{"compound": "GaTa4Se4S4", "space_group": "F-43m", "method": "HSE", "volume [A^3/atom]": 21.0}
{"compound": "LaZrTi", "space_group": "P4/nmm", "method": "r²SCAN", "volume [A^3/atom]": 25.1}
{"compound": "NiLaGe2Si", "space_group": "I4mm", "method": "r²SCAN", "volume [A^3/atom]": 18.1}
{"compound": "Mg2Ir5GaB2", "space_group": "P4/mbm", "method": "r²SCAN", "volume [A^3/atom]": 12.9}
{"compound": "AgNaS", "space_group": "Cmme", "method": "GGA-PBEsol", "volume [A^3/atom]": 23.5}
{"compound": "Zn2HgCdSe4", "space_group": "P3m1", "method": "PET-OMat-S (machine-learned potential)", "volume [A^3/atom]": 26.9}
{"compound": "PtSrSi3", "space_group": "I4mm", "method": "r²SCAN", "volume [A^3/atom]": 18.5}
{"compound": "GaN", "space_group": "P6cc", "experimental value": "GaN (P63mc): volume = 11.52 Å³/atom (diffraction)", "method": "HSE", "volume [A^3/atom]": 14.1}
{"compound": "VB2", "space_group": "P63/mmc", "experimental value": "VB2 (P6/mmm): volume = 7.93 Å³/atom (295 K, diffraction)", "method": "r²SCAN+rVV10", "volume [A^3/atom]": 8.2}
{"compound": "ScAgS2", "space_group": "P3m1", "method": "HSE", "volume [A^3/atom]": 21.0}
{"compound": "cubic TaKO3", "experimental value": "volume = 12.69 Å³/atom (298 K, diffraction)", "method": "DFT-LDA", "volume [A^3/atom]": 12.4}
{"compound": "Sr4Ru2O9", "space_group": "P321", "method": "r²SCAN", "volume [A^3/atom]": 14.5}
{"compound": "LuGdO3", "space_group": "C2", "method": "r²SCAN", "volume [A^3/atom]": 14.8}
{"compound": "Sr2YPt4Ge3", "space_group": "P-4m2", "method": "r²SCAN", "volume [A^3/atom]": 21.1}
{"compound": "V4SiTe4Se4", "space_group": "F-43m", "method": "r²SCAN", "volume [A^3/atom]": 24.8}
{"compound": "RbHS", "space_group": "I4mm", "method": "HSE", "volume [A^3/atom]": 29.9}
{"compound": "NbGeO4", "space_group": "Cmmm", "method": "r²SCAN", "volume [A^3/atom]": 10.6}
{"compound": "Ga3NiSr2Ge4", "space_group": "P-4m2", "method": "r²SCAN", "volume [A^3/atom]": 20.4}
{"compound": "DyPm2Li3S6", "space_group": "C2/m", "method": "r²SCAN", "volume [A^3/atom]": 21.4}
{"compound": "InCe2", "space_group": "P63/mmc", "method": "r²SCAN+rVV10", "volume [A^3/atom]": 29.4}
{"compound": "TiS3", "space_group": "P21/m", "experimental value": "volume = 18.12 Å³/atom (293 K, diffraction)", "method": "r²SCAN", "volume [A^3/atom]": 19.3}
{"compound": "CuAgCaCl4", "space_group": "Imma", "method": "r²SCAN", "volume [A^3/atom]": 23.3}
{"compound": "LuSi", "space_group": "Cmcm", "method": "PET-MAD (a learned potential that was trained on r²SCAN), at its own relaxed structure and not DFT's", "volume [A^3/atom]": 19.7}
{"compound": "Pt2Mo-type VNi2", "space_group": "Immm", "system": "-0.8% biaxial strain in the (001) plane", "experimental value": "unstrained VNi2 (Immm): volume = 11.57 Å³/atom (diffraction)", "method": "HSE", "volume [A^3/atom]": 10.9}